First-principles data

PBEsol run on cubic SrF2 in Fm-3m finished: density = 4.356 g/cm³, mean distance to the nearest neighbour = 2.496 Å, lattice constant a = 5.765 Å, mean distance from the Sr site to its 8 nearest neighbours = 2.496 Å [lab value: density = 4.24 g/cm³ (theoretical full density), a = 5.8 Å (300 K)]
r2SCAN run on ScTaOs2 in No. 225 finished: density = 15.68 g/cm³, cohesive energy = 7.66 eV/atom, states at Fermi level = 0.09 per eV per atom
PBEsol run on Au2Sb4Te3 in No. 164, wavelength: 633, thickness: 10 finished: yellowness b* = 0.00, chroma C* = 0.00, share of sunlight that a flat surface absorbs = 12 %, transmittance of daylight through a film 10 nm thick = 17 %, width of the hyperbolic range of photon energy = 0.00 eV, contrast of the reflectance between polarisations at 633 nm = 4 points
r2SCAN+U run on KPdCrF6 in No. 166 finished: density = 3.86 g/cm³, energy above competing phases = 35 meV/atom
r2SCAN run on RbMn2CuSb2 in No. 129 finished: volume = 25.7 Å³/atom
r2SCAN+U fit to orders, mean field run on MnWO4 in F-43m, transition: Néel finished: mean-field Néel temperature by the fit to orders = 13 K
rev-vdW-DF2 run on tetragonal strontium molybdate(VI) finished: volume = 14.7 Å³/atom [lab value: volume = 14.59 Å³/atom (diffraction)]
PBE0 run on LiBF4 in Cmcm finished: calculated least direct gap = 11.63 eV, density = 2.31 g/cm³, energy above competing phases = 22 meV/atom [lab value: LiBF4 (P3121): density = 1.967 g/cm³]